Computed values

r2SCAN+rVV10 gives CH3KO4S in P21/c a NN H–C separation of 1.09 Å, a NN C–O separation of 1.44 Å, a NN O–S separation of 1.45 Å and a NN K–O separation of 2.72 Å.
PBEsol predicts that Ti3Pt3PbSi2 in Imm2 (on the lattice of Ti3Pt3GeSi2) has a calculated band gap E_g of 0.97 eV.
When Ag7AsS6 (P213) is measured, the formation enthalpy is -201 kJ/mol, or -0.149 eV per atom (by electromotive force measurements). r2SCANh gives Ag7AsS6 in P213 an E_f of -0.18 eV/atom.
r²SCAN predicts that Nb2V4W5 in P-1 has an average Bader volume of Nb of 15.7 Å^3, an average Bader volume of V of 11.6 Å^3 and an average Bader volume of W of 18.1 Å^3.
r²SCAN predicts that Ca3Zn4Sn2 in C2/m has a density of states at the Fermi energy of 0.30 per eV per atom.
r2SCAN+SOC predicts that a sheet of TiSn2S2Se4 in C2/m (1 layer) has a surface EA of 5.70 eV.
r²SCAN gives Ba3Sr3In2Ga in P-62m, No. 189 an EFG tensor eigenvalue V_zz for Ga of 2.55 ×10²¹ V/m², an EFG asymmetry parameter η at the Ga site of 0.00, a magnitude of the Ga quadrupole coupling constant of 10.6 MHz and a frequency of the uppermost Ga NQR line of 5.28 MHz.
r²SCAN gives the (10-10) surface of wurtzite InN in P63mc (ending in InN over InN) a surface energy of 1.45 J/m².
r²SCAN gives Gd(SeO3)Cl in Pnma, No. 62 a square root of the a-axis mean-square displacement of Gd at 298 K of 0.108 Å, a r.m.s. amplitude of vibration of gadolinium parallel to the b axis at 298 K of 0.084 Å, a root-mean-square displacement of gadolinium along the c axis at 298 K of 0.088 Å, a square root of the a-axis mean-square displacement of Se at 298 K of 0.104 Å, a r.m.s. amplitude of vibration of selenium parallel to the b axis at 298 K of 0.102 Å and a root-mean-square displacement of selenium along the c axis at 298 K of 0.104 Å.
HSE06 gives the (010) surface plane of antimony dioxide in Pnna, No. 52 (outermost layer half a plane of Sb, subsurface O, from the bulk band edges) a surface EA of 2.70 eV.
HSE06 gives the (010) surface plane of barium zinc fluoride in Cmc2_1, No. 36 (outermost layer F, subsurface F and Ba, from the bulk band edges) a surface EA of 1.83 eV.
HSE12 gives Cu7Al in I4/mmm, No. 139 a N(E) within ~0.2 eV of E_F of 0.190 states/eV per atom.